Simulation summary

We ran r2SCAN+rVV10 on Sr3In2As4 in C2/c, #15 and found that its mean mass of the heavier carrier is 0.32 mₑ.
When rock-salt CsF in Fm-3m (at 3 GPa) is calculated with PET-OMAD-S (machine-learned potential) (remark: without LO-TO splitting), the highest zone-center phonon is 150 cm-1. Experiment gives CsF (Fm-3m) a highest zone-centre phonon of 127 cm⁻¹ (film, far-infrared transmission).